{"compound": "ekanite (ThCa₂Si₈O₂₀)", "method": "r2SCAN", "formation energy per atom [eV/atom]": -3.22}
{"compound": "Sr8PtAu2", "space_group": "C2/m", "method": "r2SCAN", "Sr 4d contribution to N(EF) in states per eV per Sr atom": 0.63, "Pt 5d contribution to N(EF) in states per eV per Pt atom": 0.061, "Au 5d contribution to N(EF) in states per eV per Au atom": 0.031}
{"compound": "Ru₅TaSi₄", "space_group": "P4/mmm, tetragonal", "method": "PBEsol+SOC", "remark": "doubtful", "density of states within about 0.2 eV of the Fermi energy [states/eV per atom]": 0.337}
{"compound": "Fe2CuAl3", "space_group": "P4/mmm", "method": "r2SCAN", "nearest-neighbour Fe–Al distance [Å]": 2.46, "nearest-neighbour Cu–Al distance [Å]": 2.58}
{"compound": "CeI2F", "space_group": "P63/mmc", "method": "r2SCAN+rVV10 shifted to the HSE06 gap", "RI (long-wavelength limit)": 1.96, "ion-clamped dielectric constant": 3.82, "refractive index at a wavelength of 589 nm": 2.00, "long-wavelength refractive-index anisotropy": 0.047, "optical anisotropy Δn (589 nm)": 0.049, "Abbe number": 33}
{"compound": "PdCrP", "space_group": "P6̄2m, hexagonal", "system": "UUD spin structure", "method": "r2SCAN", "density of states within about 0.2 eV of the Fermi energy [states/eV per atom]": 0.559, "spin polarization around the Fermi energy [%]": -9.01, "maximum spin magnetic moment on a single atom [μ_B]": 3.219, "E − E(FM start) [meV per Cr atom]": 213.4}
{"compound": "PuU₃Rb₄Se₈", "space_group": "R3̄m, rhombohedral", "method": "r2SCAN+rVV10", "magnetic moment per atom [Bohr magnetons per atom]": 0.88}
{"compound": "Zn₆HfSc₂", "space_group": "P6/mmm, hexagonal", "method": "r2SCAN", "Hf spin moment magnitude (with SOC) [μ_B]": 0.21, "net spin magnetisation including spin-orbit coupling [μB per formula unit]": 0.52}
{"compound": "Al₃ZnAg₄", "space_group": "I4/mmm, tetragonal", "method": "r2SCAN", "principal component of the electric field gradient at the silver site [×10²¹ V/m²]": 0.48, "Ag-site field-gradient asymmetry parameter": 0.31, "principal component of the electric field gradient at the zinc site [×10²¹ V/m²]": 0.34, "Zn-site field-gradient asymmetry parameter": 0.16, "size of the Zn NMR quadrupolar coupling CQ [MHz]": 0.999, "highest nuclear quadrupole resonance frequency of zinc [MHz]": 0.298}
{"compound": "NiMgLaGe₂", "space_group": "P4/nmm, tetragonal", "method": "r2SCAN", "principal component of the electric field gradient at the lanthanum site [×10²¹ V/m²]": 6.91, "La-site field-gradient asymmetry parameter": 0.00, "size of the La NMR quadrupolar coupling CQ [MHz]": 34.4, "highest nuclear quadrupole resonance frequency of lanthanum [MHz]": 7.38, "principal component of the electric field gradient at the magnesium site [×10²¹ V/m²]": -0.65, "Mg-site field-gradient asymmetry parameter": 0.00}
{"compound": "AlCuGeTe₄", "space_group": "I4̄, tetragonal", "system": "at 600 kelvin", "method": "r2SCAN+rVV10", "50% thermal conductivity accumulation frequency at 100 nm grain size [cm^-1]": 40, "90% thermal conductivity accumulation frequency at 100 nm grain size [cm^-1]": 72}
{"compound": "GdVO3", "space_group": "P-1", "method": "r2SCAN+U", "nearest-neighbour V–O distance [Å]": 1.98, "nearest-neighbour Gd–O distance [Å]": 2.22}
{"compound": "NiTbGe₂", "space_group": "Cmcm, orthorhombic", "method": "r2SCAN", "real part ε1 of the complex permittivity for 633 nm light": 1.8, "imaginary part of the dielectric constant at a wavelength of 633 nm": 17}
{"compound": "FeLiAs", "space_group": "P4/nmm, tetragonal", "method": "r2SCAN", "principal component of the electric field gradient at the arsenic site [×10²¹ V/m²]": -3.43, "As-site field-gradient asymmetry parameter": 0.86, "size of the As NMR quadrupolar coupling CQ [MHz]": 25.8, "highest nuclear quadrupole resonance frequency of arsenic [MHz]": 14.4, "experiment": "NQR frequency 21.12 MHz (for As, for ⁷⁵As, at 20 K, by nuclear quadrupole resonance, on a powder)"}
{"compound": "HfCaSiO₅", "space_group": "C2/c, monoclinic", "system": "n-type conduction", "method": "HSE06+SOC", "S (900 K, doping 1e+18 cm⁻³) [μV/K]": -635, "S (900 K, doping 1e+19 cm⁻³) [μV/K]": -438, "S (900 K, doping 1e+20 cm⁻³) [μV/K]": -254, "S (900 K, doping 1e+21 cm⁻³) [μV/K]": -111}
{"compound": "NaBrF₂", "space_group": "R3̄m, rhombohedral", "method": "PBEsol", "remark": "doubtful: two programs disagree under PBEsol", "refractive index at a wavelength of 193 nm": 0.755, "extinction coefficient κ (λ = 193 nm)": 1.925}
{"compound": "Co₃TmB₂", "space_group": "P6/mmm, hexagonal", "method": "r2SCAN", "B0 [GPa]": 218}
{"compound": "Zr₃Th₂Ge₄", "space_group": "Pnma, orthorhombic", "method": "r2SCAN", "magnetic moment per atom [Bohr magnetons per atom]": 0.00}
{"compound": "Na2NiNpO6", "space_group": "I4/mmm", "method": "r2SCAN+U", "nearest-neighbour Ni–O distance [Å]": 1.87, "nearest-neighbour Np–O distance [Å]": 1.92, "nearest-neighbour Na–O distance [Å]": 2.76}
{"compound": "V₂GdO₄", "space_group": "Pnma, orthorhombic", "method": "r2SCAN+rVV10", "highest magnetic moment on any atom [μ_B]": 6.83, "magnetization [T]": 0.00, "energy of the lowest non-ferromagnetic order relative to the ferromagnetic state [meV per magnetic atom]": -58}
{"compound": "TaCa₂Na₃O₆", "space_group": "C2/m, monoclinic", "method": "r2SCAN", "principal component of the electric field gradient at the calcium site [×10²¹ V/m²]": 2.89, "Ca-site field-gradient asymmetry parameter": 0.19, "size of the Ca NMR quadrupolar coupling CQ [MHz]": 2.85, "highest nuclear quadrupole resonance frequency of calcium [MHz]": 0.609, "principal component of the electric field gradient at the tantalum site [×10²¹ V/m²]": -5.54, "Ta-site field-gradient asymmetry parameter": 0.99}
{"compound": "GaLaSb₂", "space_group": "P6/mmm, hexagonal", "method": "r2SCAN+rVV10", "average net Bader charge per La atom [e]": 1.51, "average net Bader charge per Ga atom [e]": -0.01, "average net Bader charge per Sb atom [e]": -0.75}
{"compound": "HgPtRb₂", "space_group": "P3̄m1, trigonal", "method": "r2SCAN", "formation energy per atom [eV/atom]": -0.22}
{"compound": "C12H16BN6NaS3", "space_group": "P-1", "method": "HSE06", "calculated minimum direct band gap [eV]": 4.21, "calculated energy gap including spin-orbit interaction [eV]": 4.21}